Simulation summary

We ran PET-MAD-S 1.6 (machine-learned potential) on trigonal TaMo2CN2 in P3m1, no. 156 and found that its Voigt–Reuss–Hill shear modulus is 161.8 GPa, its Young's modulus (Voigt–Reuss–Hill average) is 404.0 GPa, its stiffness matrix element C11 is 472.1 GPa, its stiffness matrix element C12 is 167.5 GPa, its stiffness matrix element C13 is 134.0 GPa and its stiffness matrix element C33 is 600.9 GPa.

We ran PET-OMAD-S (machine-learned potential) on D022 NbPd3 and found that its Voigt–Reuss–Hill shear modulus is 88.20 GPa, its Young's modulus (Voigt–Reuss–Hill average) is 231.9 GPa, its stiffness matrix element C11 is 285.7 GPa, its stiffness matrix element C12 is 175.1 GPa, its stiffness matrix element C13 is 163.6 GPa and its stiffness matrix element C33 is 301.2 GPa.

When alpha-MgH2 in P42/mnm is calculated with PBEsol, the Voigt–Reuss–Hill shear modulus is 32.95 GPa, the Young's modulus (Voigt–Reuss–Hill average) is 81.66 GPa, the stiffness matrix element C11 is 69.34 GPa, the stiffness matrix element C12 is 41.43 GPa and the stiffness matrix element C13 is 31.60 GPa.

When 2H-SiC (+1.6% biaxial strain in the (11-20) plane) is calculated with PBEsol, the Voigt–Reuss–Hill shear modulus is 180.1 GPa, the Young's modulus (Voigt–Reuss–Hill average) is 415.6 GPa, the E_strained − E_unstrained is 8.702 meV per atom, the mean biaxial stress (tension positive) is 8.492 GPa and the Voigt-Reuss-Hill Poisson ratio ν_VRH is 0.154. In experiments on unstrained SiC (6H, P63mc), the Poisson's ratio is 0.17. In experiments on unstrained SiC (phase not stated), the Young's modulus is 450 GPa (ceramic, 298 K). In experiments on unstrained SiC (α, P63mc), the shear modulus is 191 GPa (ceramic, extrapolated to zero porosity).

We ran PBEsol on diamond cubic Si in Fd-3m (at 2 GPa) and found that its Voigt–Reuss–Hill shear modulus is 62.16 GPa, its Young's modulus (Voigt–Reuss–Hill average) is 155.0 GPa, its stiffness matrix element C11 is 165.1 GPa, its stiffness matrix element C12 is 70.81 GPa and its stiffness matrix element C44 is 74.81 GPa. Experiment gives Si (Fd-3m) at ambient pressure a shear modulus of 66.2 GPa, a Young's modulus of 165 GPa (bulk) and a C11 of 166 GPa (single crystal, 300 K). Experiment gives Si (cubic, Fd-3m) at ambient pressure a C12 of 63.9 GPa (single crystal, 298 K) and a C44 of 79.6 GPa (single crystal, 298 K).

When orthorhombic TaWMo2P4 in Amm2, no. 38 is calculated with PET-OMat-S (machine-learned potential), the Voigt–Reuss–Hill shear modulus is 134.8 GPa, the Young's modulus (Voigt–Reuss–Hill average) is 332.5 GPa, the Voigt-Reuss-Hill Poisson ratio ν_VRH is 0.234, the vL (polycrystal) is 6.395 km s⁻¹, the S-wave velocity of the polycrystalline material is 3.770 km s⁻¹ and the θD from the mean sound velocity is 505.4 K.

When tetragonal Ga2AlNAs2 in I-4m2, no. 119 is calculated with PBEsol, the Voigt–Reuss–Hill shear modulus is 46.13 GPa, the Young's modulus (Voigt–Reuss–Hill average) is 118.3 GPa, the stiffness matrix element C11 is 162.6 GPa, the stiffness matrix element C12 is 44.44 GPa, the stiffness matrix element C13 is 67.29 GPa and the stiffness matrix element C33 is 132.1 GPa.

We ran PET-OMat-S (machine-learned potential) on rhombohedral ScGaAl2N4 in R3m, no. 160 and found that its Voigt–Reuss–Hill shear modulus is 138.0 GPa, its Young's modulus (Voigt–Reuss–Hill average) is 343.0 GPa, its stiffness matrix element C11 is 457.9 GPa, its stiffness matrix element C12 is 130.9 GPa, its stiffness matrix element C13 is 79.11 GPa and its stiffness matrix element C33 is 505.5 GPa.

We ran PET-MAD-S 1.6 (machine-learned potential) on cubic Ca4SO3 in Pm-3m, no. 221 and found that its Voigt–Reuss–Hill shear modulus is 66.21 GPa, its Young's modulus (Voigt–Reuss–Hill average) is 159.2 GPa, its highest zone-center phonon frequency of the computed cell is 454.9 cm⁻¹, its Voigt-Reuss-Hill Poisson ratio ν_VRH is 0.202, its vL (polycrystal) is 7.662 km s⁻¹ and its S-wave velocity of the polycrystalline material is 4.681 km s⁻¹.

We ran PBEsol on zinc-blende GaAs (+3% biaxial strain in the (001) plane) and found that its Voigt–Reuss–Hill shear modulus is 40.71 GPa, its Young's modulus (Voigt–Reuss–Hill average) is 99.54 GPa, its E_strained − E_unstrained is 12.67 meV per atom, its Voigt-Reuss-Hill Poisson ratio ν_VRH is 0.222, its vL (polycrystal) is 4.716 km s⁻¹ and its S-wave velocity of the polycrystalline material is 2.818 km s⁻¹. Measurements on unstrained GaAs (F-43m) find a shear modulus of 46.6 GPa, a Poisson's ratio of 0.24, a longitudinal speed of sound of 5.24 km/s and a transverse speed of sound of 3.35 km/s (single crystal, 300 K, piezoelectrically active shear mode). Measurements on unstrained GaAs (zincblende, F-43m) find a Young's modulus of 120 GPa.

When orthorhombic Cd3PAs in Cmme, no. 67 is calculated with PET-MAD-S 1.6 (machine-learned potential), the Voigt–Reuss–Hill shear modulus is 20.01 GPa and the Young's modulus (Voigt–Reuss–Hill average) is 53.74 GPa.

We ran SevenNet-l3i5 (machine-learned potential) on rhombohedral LuLaPt2Bi2 in R3m, no. 160 and found that its Voigt–Reuss–Hill shear modulus is 25.50 GPa, its Young's modulus (Voigt–Reuss–Hill average) is 69.17 GPa, its stiffness matrix element C11 is 117.7 GPa, its stiffness matrix element C12 is 64.17 GPa, its stiffness matrix element C13 is 63.88 GPa and its stiffness matrix element C33 is 104.4 GPa.